DFT results

compound, symmetry, system, theory, remark, result, expt.
La3PdGa3Ge2, P-62m, -, r²SCAN, -, absorption of a small sphere in water (400 to 700 nm) 13 μm²/μm³; absorption of a small sphere in water (700 to 1350 nm) 3.9 μm²/μm³, -
K2GeSe3, P-1, -, r2SCAN+rVV10, -, rms displacement along one axis at 0 K (K) 0.070 Å; rms displacement along one axis at 0 K (Ge) 0.045 Å; rms displacement along one axis at 0 K (Se) 0.053 Å, -
MoLiO2, C2/m, -, r²SCAN, -, Curie Weiss temperature -2170 K, -
CrSnO(BO3), Pnma, -, r2SCAN+U, -, Neel temperature 13 K; mean field temperature 29 K; Curie Weiss temperature -34 K; magnon bandwidth 4.5 meV; fastest magnon speed 1.9 km/s; slowest magnon speed 1.1 km/s, -
Al4Pt3PdSr2, P-4m2, -, r²SCAN, -, superconducting temperature at other mu star (0.10) 0.63 K; superconducting temperature at other mu star (0.16) 0.13 K, -
AsS5F, P1, -, r2SCAN+rVV10 shifted to the HSE06 gap, -, refractive index at long wavelengths 2.35; electronic permittivity 5.51; refractive index at 589 nm 2.54; birefringence at long wavelengths 0.391; birefringence at 589 nm 0.488; onset of direct absorption at 1 per μm 2.50 eV, -
"P63/mmc NbSe2(0001) on I-42d AgAlSe2(110), fit 3", -, -, r2SCAN+rVV10, this method failed a lab check: work of separation, work of separation 0.209 J/m², -
NiCrP2O8, P1, -, r2SCAN+U, -, magnetisation 0.22 T, -
Ga2CuHf, P4/mmm, -, r²SCAN, -, nearest neighbours (Cu–Ga) 2.80 Å; nearest neighbours (Hf–Ga) 2.80 Å, -
Ca3Cu2Au4, C2/m, -, r²SCAN, -, "electrons per atom (filled shells, Cu 3d) 9.8; band centre from the Fermi level (filled shells, Cu 3d) -2.56 eV; electrons per atom (filled shells, Au 5d) 9.8; band centre from the Fermi level (filled shells, Au 5d) -4.80 eV", -
PtNi2Ge4, R-3m, -, r²SCAN, -, colour CIELAB (L*) 77; colour CIELAB (a*) 1; colour CIELAB (b*) -4; colour CIELAB (C*) 5, -
In2Au2Sb, P-3m1, +2% biaxial strain in the (0001) plane, GGA-PBEsol, doubtful, energy relative to the unstrained cell 3.168 meV/atom, -
orthorhombic tungsten phosphide, -, +1.5% biaxial strain in the (001) plane, HSE, -, volume 15 Å³/atom, unstrained WP (Pnma): volume = 14.39 Å³/atom (diffraction)
VZr9O20, P1, -, HSE, -, electronic permittivity 4.66; refractive index 2.16; birefringence 0.132; reflectance below the gap 0.135; electronic polarisability 45.7 Å³ per formula unit, -
LaAsS, Pnma, -, HSE, -, calculated band gap 0.0 eV, -
La6GeSe2S3, C2/m, -, r2SCAN+rVV10, -, permittivity at 633 nm (ε1) 0.73; permittivity at 633 nm (ε2) 5.6, -
AgYbFr2Cl6, Fm-3m, -, r2SCAN+rVV10, -, "band centre from the valence band top (filled shells, Cl 3p) -2.14 eV", -
HfRbCs2OF5, I4mm, -, r²SCAN, -, calculated band gap 5.2 eV, -
RhLiF5, C2/c, -, r²SCAN, -, hole mass (along c) 2.6 m_e, -
ZrUPbO6, P-31c, -, r²SCAN, -, calculated least direct gap 1.76 eV; calculated band gap with spin-orbit coupling 1.63 eV, -
non-crystalline (In0.67Al0.33)2O3, -, -, r2SCAN+rVV10, a learned potential made the glass, Cahill-Pohl minimum thermal conductivity at 300 K 0.98 W/(m K); Cahill-Pohl minimum thermal conductivity at high temperature 1.1 W/(m K); longitudinal speed of sound 5.26 km/s; transverse speed of sound 2.73 km/s, -
CrAlLa3Se7, P1, -, r2SCAN+rVV10, -, mean electron effective mass 4.10 m_e, -
AlWV, I4mm, -, r²SCAN, -, lattice constant a 3.211 Å; lattice constant c 8.567 Å; density 9.841 g/cm³; mean distance to the nearest neighbour 2.638 Å, -
Pt6Ba2GeAs, R-3m, -, r²SCAN, -, states at the Fermi level 0.40 per eV per atom, -
AgAu2Nb, P4/mmm, "(110) face, 4.1 Å film", rMS-RPBEl, doubtful: it includes the strain energy of another functional's geometry, surface energy 1.4 J/m2, -
La2PS, Pmmn, -, r2SCAN+rVV10, -, unscreened plasma energy of free electrons 4.23 eV; least unscreened plasma energy over polarisations 3.93 eV; lowest plasmon 1.54 eV; width of clear window above plasmon 0.44 eV; sunlight absorbed by an opaque piece 56 %; daylight through a 10 nm film 70 %, -
IrLaCaSr2, P4/mmm, -, BLYP, -, lowest optical phonon at the zone centre (negative if imaginary) 50.63 cm⁻¹, -
Ni (111)–Li2O (110) (antifluorite type) interface, -, -, r2SCAN+rVV10, this method failed a lab check: a work of adhesion's change between two substrates, work of separation 1.27 J/m²; work of adhesion (at most twice the metal's surface energy) 1.27 J/m²; contact angle 119 degrees, -
B33 ZrNi, Cmcm, -, LAK, -, formation energy -0.4 eV/atom, "formation enthalpy = -101 kJ/mol (298 K, direct synthesis calorimetry)"
Ba3S4I2, C2/c, -, HSE, -, calculated least direct gap 3.33 eV; calculated band gap with spin-orbit coupling 3.24 eV; calculated least direct gap with spin-orbit coupling 3.32 eV, -
Ni2MgEuGe2, P-3m1, -, r²SCAN, -, states at the Fermi level 0.59 per eV per atom, -
C16H10, P21/c, -, r2SCAN+rVV10, -, electron density of states mass 2.2 m_e; effective density of conduction states at 300 K 8e+19 per cm³; distance to the next conduction band 0.15 eV; hole mass 1.3 m_e; hole density of states mass 6.8 m_e; effective density of valence states at 300 K 4.4e+20 per cm³, -